First-principles data

r2SCAN+U+rVV10 run on thallium chromium chloride Tl₃Cr₂Cl₇ [I4/mmm] finished: cell volume per atom = 25.6 Å3/atom
r2SCANh+SOC run on calcium tin lead telluride Ca₃Sn₂PbTe₆ [C2/m] finished: cell volume per atom = 32.8 Å3/atom
DFT (LDA) run on MgIrGa intermetallic [I4mm] finished: cell volume per atom = 14.6 Å3/atom
DFT-r2SCAN run on Nb₂CN [R-3m] finished: cell volume per atom = 11.1 Å3/atom
DFT-r2SCAN run on CuMgZn2Se4 [I-42m] finished: cell volume per atom = 23.0 Å3/atom
r2SCAN+SOC run on Zr4RhGe [I422] finished: cell volume per atom = 19.8 Å3/atom
rev-vdW-DF2 run on LaSc₂Ga₃ intermetallic [P4/mmm], -0.8% biaxial strain in the (001) plane finished: cell volume per atom = 20.7 Å3/atom
r2SCAN+rVV10 run on P₄O₇ [P2₁/c] finished: cell volume per atom = 13.8 Å3/atom [measured: volume = 15.12 Å³/atom (diffraction)]
DFT-r2SCAN run on potassium lithium plutonium sulfide KLiPuS₃ [Cmcm] finished: cell volume per atom = 24.4 Å3/atom
r2SCAN+U run on lanthanum yttrium titanium oxide LaYTi₂O₆ [Pmc2₁] finished: cell volume per atom = 12.2 Å3/atom
MACE-MPA-0 (machine-learned potential) run on Y₅SiSe₄ [I4/m] finished: cell volume per atom = 24.3 Å3/atom
DFT (LDA) run on Zn3S2Se [Imm2] finished: cell volume per atom = 19.4 Å3/atom
DFT-r2SCAN run on RhGeS [P2₁] finished: cell volume per atom = 16.4 Å3/atom
DFT-r2SCAN run on iron aluminum silicide Fe₂Al₃Si [Fd-3m] finished: cell volume per atom = 12.9 Å3/atom
PET-OMAD-S (machine-learned potential) run on α-B [R-3m], +0.75% uniaxial strain along [11-20] finished: cell volume per atom = 7.2 Å3/atom [measured: unstrained B (R-3m): volume = 7.32 Å³/atom (diffraction)]
DFT-r2SCAN run on barium bismuth oxide Ba₄Bi₂O₉ [P6₃/mmc] finished: cell volume per atom = 18.9 Å3/atom
DFT-r2SCAN run on sodium yttrium actinium fluoride Na₂YAcF₈ [I-4m2] finished: cell volume per atom = 14.6 Å3/atom
HISS run on Nb₂Mg intermetallic [I4/mmm] finished: cell volume per atom = 19.1 Å3/atom
DFT-r2SCAN run on MgMn₂Ni₉ intermetallic [P4/mmm] finished: cell volume per atom = 11.3 Å3/atom
r2SCAN+U run on Ca3CoIrO6 [C2/c] finished: cell volume per atom = 12.0 Å3/atom
DFT-r2SCAN run on Sr₂AlSbO₅ [Pbcm] finished: cell volume per atom = 14.0 Å3/atom
DFT-r2SCAN run on C40 NbSi₂ finished: cell volume per atom = 14.6 Å3/atom [measured: volume = 14.60 Å³/atom (diffraction)]
DFT-HSE06 run on TaNbMo₂ intermetallic [Pmmm] finished: cell volume per atom = 16.5 Å3/atom
DFT-PBEsol run on H₄PbNCl₃ [R3] finished: cell volume per atom = 18.9 Å3/atom
DFT-PBEsol run on FeCoPd2P2 [P-4m2] finished: cell volume per atom = 12.2 Å3/atom
r2SCANh run on Ca₁₆SnGe₁₅O₄₈ [P-1] finished: cell volume per atom = 10.4 Å3/atom
DFT-HSE06 run on In₃NPSb [Cm] finished: cell volume per atom = 24.7 Å3/atom
DFT-PBEsol run on SrRu2O6 [P-31m] finished: cell volume per atom = 13.5 Å3/atom
r2SCAN+rVV10 run on nickel hafnium sulfide NiHfS₃ [P3m1] finished: cell volume per atom = 18.8 Å3/atom
DFT-r2SCAN run on silver tin tungsten sulfide Ag₆SnWS₈ [F-43m] finished: cell volume per atom = 25.4 Å3/atom
DFT-r2SCAN run on Zr₆MnIn₂ intermetallic [P-62m] finished: cell volume per atom = 22.1 Å3/atom
DFT-PBEsol run on Al₄P₂AsSb [R3m], +1.5% biaxial strain in the (0001) plane finished: cell volume per atom = 23.6 Å3/atom